Simulation summary

orthorhombic ordered Ga0.2Al0.8P0.4Sb0.6 (Imm2, #44) by HSE06 -> cell length a 4.152 Å, unit-cell edge length b 4.155 Å, c lattice constant 29.48 Å, volumetric mass density 3.950 g/cm³, mean NN distance 2.512 Å, mean separation ⟨d⟩ between antimony and its 4 closest neighbors 2.623 Å
Zn3In2S6 (P3m1) by MS2 -> cell length a 3.863 Å, c lattice constant 18.243 Å; vs experiment: a = 3.87, c = 18.9 Å (X-ray diffraction)
rhombohedral AlO6ScY2 (R-3, #148), uniaxially strained by +1.6% along [0001] by PBEsol -> cell length a 5.456 Å, c lattice constant 13.25 Å, volumetric mass density 5.043 g/cm³, mean NN distance 1.990 Å, shortest Sc–X distance (X in the first shell) 2.080 Å, longest Sc bond length in the first coordination shell 2.080 Å
A-type O3Y2 (P-3m1, #164) by r2SCAN -> cell length a 3.656 Å, c lattice constant 5.847 Å, volumetric mass density 5.542 g/cm³, mean NN distance 2.270 Å, shortest Y–X distance (X in the first shell) 2.197 Å, longest Y bond length in the first coordination shell 2.565 Å; vs experiment: O3Y2 (cubic, Mn2O3 type, Ia-3): density = 5.01 g/cm³ (X-ray cell dimensions)
ZnBr2 (I41/acd) by r2SCAN+D3 -> cell length a 11.289 Å, c lattice constant 21.822 Å; vs experiment: a = 11.389, c = 21.773 Å (diffraction)
MgCd3SeTe3 (P3m1) by HSE06 -> cell length a 4.550 Å, c lattice constant 14.87 Å, volumetric mass density 5.129 g/cm³, mean NN distance 2.759 Å, shortest Cd–X distance (X in the first shell) 2.665 Å, longest Cd bond length in the first coordination shell 2.848 Å
orthorhombic Ag2AlBaSe4 (I222, #23) by r2SCAN -> cell length a 7.047 Å, unit-cell edge length b 7.217 Å, c lattice constant 8.171 Å, volumetric mass density 5.562 g/cm³, mean NN distance 2.556 Å, shortest interatomic contact 2.390 Å
monoclinic Sr5Zn6 (C2/m, #12), Li substitutional on Zn (Li_Zn) (site 3 of 3), on 1 of 18 sublattice sites by r2SCAN -> cell length a 4.537 Å, unit-cell edge length b 32.04 Å, c lattice constant 4.548 Å, avg. dopant–NN distance (3 neighbors) 2.732 Å, relative change in mean atomic volume 1.058 %
monoclinic KLuO8W2 by BLYP -> cell length a 11.096 Å, unit-cell edge length b 10.464 Å, c lattice constant 7.694 Å, β 131.71 deg; vs experiment: a = 10.576, b = 10.214, c = 7.487 Å (single crystal, single-crystal X-ray diffraction, on the paper's own axes)
trigonal Cd5HgS2Te4 (P3m1, #156) by HSE06 -> cell length a 4.489 Å, c lattice constant 21.93 Å, volumetric mass density 5.803 g/cm³, mean NN distance 2.704 Å
hexagonal AuCaP (P63/mmc, #194), Si substitutional on P (Si_P), on 1 of 8 sublattice sites by r2SCAN -> cell length a 4.242 Å, c lattice constant 8.076 Å, avg. dopant–NN distance (3 neighbors) 2.409 Å, relative change in mean atomic volume 0.617 %
orthorhombic ClOTi (Pmmn, #59) by r2SCAN+D4 -> cell length a 3.365 Å, unit-cell edge length b 3.763 Å, c lattice constant 8.106 Å; vs experiment: a = 3.789 Å (orthorhombic layered, 293 K, powder x-ray diffraction, on the paper's own axes)
Ca3ZnO (R-3m), In substituting for Zn, 1 in 7 by r2SCAN -> cell length a 6.805 Å, c lattice constant 8.337 Å, avg. dopant–NN distance (12 neighbors) 3.407 Å, relative change in mean atomic volume 0.578 %
rhombohedral As3Ga6InSb4 (R3m, #160), (0001)-plane biaxial strain: -1% by r2SCAN -> cell length a 4.202 Å, c lattice constant 73.31 Å, volumetric mass density 5.532 g/cm³, mean NN distance 2.554 Å, shortest Ga–X distance (X in the first shell) 2.453 Å, longest Ga bond length in the first coordination shell 2.662 Å
YTe3 (Cmcm) by HSE06+D3 -> cell length a 4.242 Å, unit-cell edge length b 24.757 Å, c lattice constant 4.236 Å
orthorhombic AsTi (Cmcm, #63) by r2SCAN -> cell length a 3.640 Å, unit-cell edge length b 6.313 Å, c lattice constant 12.05 Å, volumetric mass density 5.891 g/cm³, mean NN distance 2.561 Å, mean separation ⟨d⟩ between titanium and its 6 closest neighbors 2.588 Å